DFT results

- Tl3ClBr2 [Immm, orthorhombic], (001) slab, slab thickness = 13.7 Å: HSE06 surface electron affinity χ 2.57 eV
- Bi2Ni2ZrMg [I-42d, tetragonal]: r²SCAN distance to the convex hull 0.0 meV/atom, crystal binding energy relative to isolated atoms 3.96 eV/atom, crystallographic density D_x 8.99 g/cm3, energy of formation including the spin-orbit interaction -0.371 eV/atom
- Al4ZrY [F-43m, cubic]: r²SCAN yttrium electric field gradient (V_zz) 0.00 ×10²¹ V/m², zirconium electric field gradient (V_zz) 0.00 ×10²¹ V/m², aluminum electric field gradient (V_zz) 0.89 ×10²¹ V/m², aluminum electric field gradient (EFG) asymmetry parameter 0.00, abs(C_Q) for Al 3.14 MHz, frequency of the uppermost Al NQR line 0.943 MHz
- C18H16ClN3O2 [P-1, triclinic]: r2SCAN+rVV10 cell volume per atom 9.8 A^3/atom
- AlGaCuV [Pmmm, orthorhombic]: r²SCAN number of 4p electrons per gallium atom in filled states 2.5, occupied Ga 4p band center relative to the Fermi level -4.04 eV, number of 3p electrons per aluminum atom in filled states 2.3, occupied Al 3p band center relative to the Fermi level -4.24 eV
- Bi2Te3 [Pnma, orthorhombic]: rVV10 formation energy -0.17 eV/atom; vs experiment: Bi2Te3 (R-3m): formation enthalpy -79.21 kJ/mol (powder, 298 K, EMF of concentration cells)
- WCdSbO6 [P42nm, tetragonal], recoil-free γ-ray resonance absorption by antimony-121: r²SCAN chemical isomer shift of antimony with respect to InSb 6.64 mm/s, Mössbauer quadrupole coupling of antimony 4.94 mm/s, antimony electric field gradient (V_zz) -11.3 ×10²¹ V/m², antimony electric field gradient (EFG) asymmetry parameter 0.57
- AlGa8Ag2 [C2/m, monoclinic]: r²SCAN silver electric field gradient (V_zz) 5.54 ×10²¹ V/m², silver electric field gradient (EFG) asymmetry parameter 0.56, aluminum electric field gradient (V_zz) -0.95 ×10²¹ V/m², aluminum electric field gradient (EFG) asymmetry parameter 0.48, abs(C_Q) for Al 3.36 MHz, frequency of the uppermost Al NQR line 0.967 MHz
- C5H5ClCuN2O3 [C2/c, monoclinic]: HSE06 maximum absolute local magnetic moment on Cu (atomic-sphere integration) 0.72 Bohr magnetons
- NaPO3NH3 [P63]: r²SCAN distance to the convex hull 0.0 meV/atom, crystal binding energy relative to isolated atoms 4.29 eV/atom, crystallographic density D_x 2.31 g/cm3
- Gd10C4Cl17 [P-1, triclinic]: r2SCAN+rVV10 effective hole mass 5° away from the [101] direction 13 m₀, effective hole mass 14° away from the [1−1−1] direction 44 m₀
- elpasolite Cs2NaLaCl6 [Fm-3m], holes: r2SCAN with spin–orbit coupling maximum S²σ/τ at room temperature 27 ×10¹⁰ W/(m K² s), maximum S²σ/τ at 600 K 38 ×10¹⁰ W/(m K² s), maximum S²σ/τ at 900 K 40 ×10¹⁰ W/(m K² s)
- TlMgSb [P4/nmm, tetragonal]: PBEsol (remark: doubtful: the gap is so narrow that the bands may be inverted) reciprocal of the direction-averaged inverse hole effective mass 0.182 m₀
- Na2Tl5Ag3Mg2Hg2S14 [C2/m]: r²SCAN cell volume per atom 20.9 A^3/atom
- P2TeO6F2 [P-3], holes: HSE06 with spin–orbit coupling maximum S²σ/τ at room temperature 6.8 ×10¹⁰ W/(m K² s), maximum S²σ/τ at 600 K 15 ×10¹⁰ W/(m K² s), maximum S²σ/τ at 900 K 18 ×10¹⁰ W/(m K² s)
- ZnAgPdCa [R3m, rhombohedral]: SCAN+rVV10 (remark: doubtful: it includes the strain energy of another functional's geometry) formation energy -0.41 eV/atom
- ZrNi2Si [P63/mmc, hexagonal]: r²SCAN reflectance at 450 nm 43 %, reflectance at 550 nm 47 %, reflectance at 633 nm 40 %, reflectance at 650 nm 39 %
- Ba3As2P4O16 [C2/c, monoclinic], N at the O position, at (0.16, 0.43, 0.34), Wyckoff 8f, defect E_form minimized over allowed chemical potentials: r2SCAN with HSE06 band edges defect formation enthalpy with the Fermi energy at midgap 2.07 eV
- Ni2Pd [Pnma]: r²SCAN palladium electric field gradient (V_zz) -0.72 ×10²¹ V/m², palladium electric field gradient (EFG) asymmetry parameter 0.89, abs(C_Q) for Pd 11.5 MHz, frequency of the uppermost Pd NQR line 3.09 MHz
- KSbO3/KNbO3 on SrTiO3(001): a dielectric-dependent hybrid with spin–orbit coupling (remark: this method failed a lab check: barrier for electrons) CBO (KNbO3 relative to KSbO3) 1.918 eV
- monolayer MoS2 on Ca2N: r2SCAN+rVV10 unrelaxed work of adhesion 1.50 J/m2, equilibrium interlayer distance d_eq 2.56 Å, WF of the contact 3.58 eV, change in E_vac after adding the 2D layer 1.04 eV
- CrNaP2S6 [P21/c, monoclinic]: r²SCAN G-modulus 9 GPa, Young modulus 24 GPa
- GaCo5S8 [F-43m, cubic]: r2SCAN+U and HSE06 max. polar LO freq. 399 cm-1
- Rb2AuO2 [I4/mmm]: r2SCAN+rVV10 distance to the convex hull 37 meV/atom, crystal binding energy relative to isolated atoms 3.28 eV/atom, crystallographic density D_x 5.76 g/cm3, energy of formation including the spin-orbit interaction -1.058 eV/atom